Calculated properties

Task: estimate the r²SCAN result for NpPdCdO6 (space group P-31c, No. 163).
Answer: mean atomic volume 13.2 Å³/atom

Q: What does PET-MAD-S 1.6 (machine-learned potential) give for Sn6AgNi2 (space group C2/m, No. 12)?
A: The mean atomic volume is 21.6 Å³/atom.

Task: estimate the r²SCAN result for Au5Fe2Si (space group Pbam, No. 55) (remark: not the ground state).
Answer: mean atomic volume 16.1 Å³/atom

Task: estimate the GGA-PBEsol result for PdCoSi2 (space group Pmc2_1, No. 26).
Answer: mean atomic volume 12.9 Å³/atom

Q: What does r²SCAN+rVV10 give for Tl4TiO4 (space group P42/n)?
A: The mean atomic volume is 21.0 Å³/atom.

Task: estimate the HSE result for Cu2Ga2Se3S (space group C2) (at 4 GPa).
Answer: mean atomic volume 20.2 Å³/atom

Q: What does r²SCAN give for Ga3Ni5Si2 (space group Cmcm, No. 63)?
A: The mean atomic volume is 12.3 Å³/atom.

Q: What does r²SCAN give for Ni3TlS3 (space group P6_3/m, No. 176)?
A: The mean atomic volume is 18.6 Å³/atom.

Task: estimate the r²SCAN result for a random alloy of BaZr0.25Bi0.75O3 (space group Pm-3m).
Answer: mean atomic volume 16.1 Å³/atom

Q: What does HSE06+D3 give for NbCuCs2Se4 (space group Fddd, No. 70)?
A: The mean atomic volume is 31.4 Å³/atom.
Measurements on it find a volume of 33.39 Å³/atom (293 K, diffraction).

Q: What does r²SCAN+rVV10 give for Bi2AuS (space group P4/mmm, No. 123) (NSP calculation)?
A: The mean atomic volume is 24.8 Å³/atom.

Task: estimate the rev-vdW-DF2 result for ordered SnS0.8Se1.2 (space group C2/m, No. 12).
Answer: mean atomic volume 25.0 Å³/atom